With HSE06, we obtain for an aluminum atom occupying a zinc lattice site (AlZn) in LiNbO3-type zinc tin trioxide a (+/0) level relative to the valence band maximum of 3.13 eV and a (+/0) level's depth below the conduction band minimum of 0.01 eV. Calculations on DyNiC₂ (Amm2) with r²SCAN yield a maximum ρλ over the transport axes of 58.4 ×10⁻¹⁶ Ω m². With r2SCAN+rVV10, we obtain for amorphous Si67C33 at 2.599 g/cm³ (remark: a learned potential made the glass; this method failed its lab check; its conductivities tend to be low) a k_AF (T = 600 K) of 1.02 W m-1 K-1. Calculations on a selenium atom occupying an arsenic lattice site (SeAs) in IrSbAs (P2₁/c) (in the growth that favours it most) with r2SCAN with HSE06 band edges (remark: further charges may be stable) yield a defect formation energy at the valence band maximum (q = +1) of -0.18 eV, a defect formation energy at the valence band maximum (q = 0) of 0.74 eV and a defect formation energy at the valence band maximum (q = -1) of 1.62 eV. With r²SCAN, we obtain for V₄Ga₂N (I4₁/amd) an average atomic basin volume of vanadium from Bader analysis of 11.0 Å3, an average atomic basin volume of gallium from Bader analysis of 17.5 Å3 and an average atomic basin volume of nitrogen from Bader analysis of 9.7 Å3. With r²SCAN, we obtain for Sr₂Zn₂O₂TeSe (P3m1) (remark: signs depend on the cell's orientation) a piezoelectric matrix element e15 (stress-charge form) of -0.38 C m⁻², a piezoelectric matrix element e22 (stress-charge form) of 0.08 C m⁻², a piezoelectric matrix element e31 (stress-charge form) of -0.30 C m⁻² and a piezoelectric matrix element e33 (stress-charge form) of 0.08 C m⁻². With r²SCAN, we obtain for FrHPO₃F (P1̄) a density-of-states mass of conduction electrons of 0.44 mₑ, an effective density of states at the conduction band edge at 300 K of 7.4e+18 cm⁻³, an energy separation to the next conduction band of 2.40 eV, a hole eff. mass of 7.6 mₑ, a density of states effective mass of holes of 7.9 mₑ and a N_v at 300 K of 5.6e+20 cm⁻³. With DD-RSH-CAM, we obtain for a lithium atom occupying a magnesium lattice site (LiMg) in dimagnesium silicate (Fd3̄m) (remark: further charges may be stable) a (0/-) level relative to the valence band maximum of 2.66 eV and a (0/-) level's depth below the conduction band minimum of 6.52 eV. Calculations on AlSi₂ON₃ (P6₃/m) with r²SCAN yield a calculated density of 3.13 g/cc, an energy above the convex hull of competing phases of 32 meV/atom and a cohesive energy per atom of 6.07 eV atom⁻¹. When it is measured, the density is 3.123 g/cm³ (β, calculated from lattice parameters). With r²SCAN, we obtain for trititanium aluminide (P6₃/mmc) a largest phonon frequency in the Brillouin zone of 333 cm⁻¹, a phonon band centre of 231 cm⁻¹, a Debye temperature θ_D from the average phonon frequency of 444 K, a largest gap in the phonon spectrum of 12 cm⁻¹, a phonon zero-point energy E_ZP of 43.0 meV/atom and a constant-volume specific heat capacity at 298 K of 0.525 J/(g K). When it is measured, the Debye temperature is 495 K (polycrystal, calorimetric, specific heat). With r²SCAN, we obtain for Nb₄W₃Cr (P4/mmm) an intraband plasma frequency of 6.72 eV, an RMS Fermi velocity of 6.44 ×10⁵ m/s, a ρ_0 × λ of 7.65 ×10⁻¹⁶ Ω m², a smallest intraband plasma frequency of 5.63 eV, a plasma frequency along the direction where it is highest of 7.20 eV and a ρλ product along the best axis of 6.59 ×10⁻¹⁶ Ω m². With r²SCAN, we obtain for ScTiSn (P4/nmm) an antiferromagnetic-to-paramagnetic transition temperature of 117 K, a mean-field ordering temperature of 249 K, an asymptotic Curie temperature of 228 K, an energy span of the magnon dispersion of 426 meV and a largest spin-wave velocity of 7.1 km s⁻¹. Calculations on CsCl-type VTc (wavelength: 633, thickness: 10) with PBEsol yield a minimum plasma energy over polarizations of 5.73 eV, an ω_p,mid/ω_p,max (principal values) of 1, a 633 nm reflectivity of 59 %, a −Re(ε)/Im(ε) at a wavelength of 633 nm of 0.00, a color coordinate L* of 83 and a CIE a* of -2. Calculations on Ca₂PN₃ (Cmc2₁) with r²SCAN yield a bulk modulus K of 127 GPa. Calculations on HfTiS4 (P2/m) with r2SCAN and r2SCAN+rVV10 yield an ε_∞ of 10.8, an ε_0 − ε_∞ of 149, a refractive index (RI) of 3.29, a birefringence magnitude of 1.153, a below-gap reflectance of 0.285 and an electronic polarizability α_e of 22.9 Å³ per formula unit. Calculations on Si on Al's site in BaGaAlTe4 (P4/nbm) with r2SCAN+rVV10 with HSE06 band edges yield a number of singly occupied orbitals in the +1 charge state of 0.00 and a number of singly occupied orbitals in the 0 charge state of 1.